compound; symmetry; case; experiment; method; remark; result
(101) LaAgTiO4 surface; P4/nmm; O-terminated, with La beneath, from the bulk band edges; -; HSE; -; surface EA 3.25 eV
Ca2Cu6P5; I4/mmm; -; resistivity = 9 μΩ cm (roughly, at room temperature, by a four-probe method, on a polycrystal); r²SCAN; -; intrinsic resistivity at 300 K 39.0 μΩ cm
Ag2ZrSe2S; C2/m; -; -; r²SCAN; elastically unstable; C46 5.1 GPa
Pd3RhTe6; R3; -; -; r²SCAN; -; "spectral extent of optical hyperbolicity 0.00 eV; ⟨ε2^inter⟩ (800–2500 nm) 36"
wurtzite ZnS; P63mc; -; hole mass = 1.4 m_e (along c, top), shear modulus = 33.3 GPa (single crystal), Young's modulus = 87.3 GPa (single crystal), C11 = 124 GPa (single crystal, ultrasonic), C12 = 59 GPa (single crystal, ultrasonic), C13 = 50.9 GPa; r²SCAN; -; "hole conductivity effective mass (directional harmonic mean) 0.497 mₑ; polycrystalline shear modulus in the Voigt-Reuss-Hill approximation 35.23 GPa; Hill-averaged Young's modulus 91.90 GPa; elastic tensor component C11 127.7 GPa; elastic tensor component C12 58.93 GPa; elastic tensor component C13 44.84 GPa"
C7H2AgI3O2; P21/c; -; -; HSE; -; theoretical bandgap 3.40 eV
BaCuSF; P4/nmm; -; -; r²SCAN; -; "average on-site force constant of Ba 106 N/m; average on-site force constant of Cu 30 N/m; average on-site force constant of S 88 N/m; average on-site force constant of F 68 N/m"
ScRuSn; Cmcm; -; -; r²SCAN; -; volume per atom 19.2 Å3/atom
ordered BiOCl0.5Br0.5; P4mm; 2D sheet, 1 monolayer; -; HSE06@PBE; -; theoretical direct gap Eg,dir 4.211 eV
Li2SrSiO4; P3121; electron carriers; -; r2SCAN + spin-orbit coupling; -; "thermoelectric power at 600 K and a carrier density of 1e+18 cm⁻³ -533 μV K⁻¹; thermoelectric power at 600 K and a carrier density of 1e+19 cm⁻³ -336 μV K⁻¹; thermoelectric power at 600 K and a carrier density of 1e+20 cm⁻³ -156 μV K⁻¹; thermoelectric power at 600 K and a carrier density of 1e+21 cm⁻³ -42 μV K⁻¹"
ZnMnCl6; P-31m; -; -; r2SCAN+U+rVV10; -; E_form -1.06 eV per atom
Cu2GeSiAs4; I-42m; -; -; r²SCAN; -; E_form -0.06 eV per atom
Cs2OsS4; P21/m; -; -; HSE; -; theoretical bandgap 1.43 eV
La2AlSi2; Pbam; -; -; r²SCAN; -; resistivity–mean free path product along the worst axis 42.6 ×10⁻¹⁶ Ω m²
MnSn2Te4; C2/m; -; -; r2SCAN+rVV10; -; "highest lattice vibrational frequency 188 cm^-1; average phonon frequency ⟨ω⟩ 95 cm^-1; ΘD from the first moment of the phonon DOS 182 K; largest frequency gap in the phonon band structure 8 cm^-1; zero-point energy correction 17.7 meV atom⁻¹; specific heat at constant volume at 298 K 0.213 J/(g K)"
Sr3Rh2Pd2As4; P-3m1; -; -; r²SCAN; -; "wavelength at the reflectance minimum 710 nm; R_min at the reflectivity dip 35 %"